Calculated properties

formula & symmetry & experimental value & method & result \\
\hline
monoclinic Rb₅Li₆B₁₁O₂₂ & C2, No. 5 & volume 12.34 Å³/atom (153 K, diffraction) & BEEF-vdW & volume 13.0 Å³/atom \\
rhombohedral Zr₂ZnGa₃ & R3̄m, No. 166 & - & r2SCAN meta-GGA & calculated band gap 0.00 eV \\